| Compound | Space group | System | Theory | Remark | Result | experimental value |
|---|---|---|---|---|---|---|
| Ti$_2$O$_3$F | #123 | - | r²SCAN+rVV10 | - | atomic volume 10.4 Å³ per atom | - |
| HgTc$_2$Zr$_3$ | #123 | - | r2SCAN | - | density 9.73 g/cm3; signed distance to the hull of all other phases (positive above) -14 meV/atom; cohesion energy 5.41 eV/atom; total density of states (TDOS) at E$_F$ 0.65 per eV per atom | - |
| CuKSe | #194 | - | HSE06 | - | atomic volume 24.6 Å³ per atom | volume 24.06 Å³/atom (diffraction) |
| AgTi | #129 | lattice fixed to that of TiCd | r2SCAN | doubtful | average band velocity magnitude at E$_F$ 2.634 10⁵ m/s | - |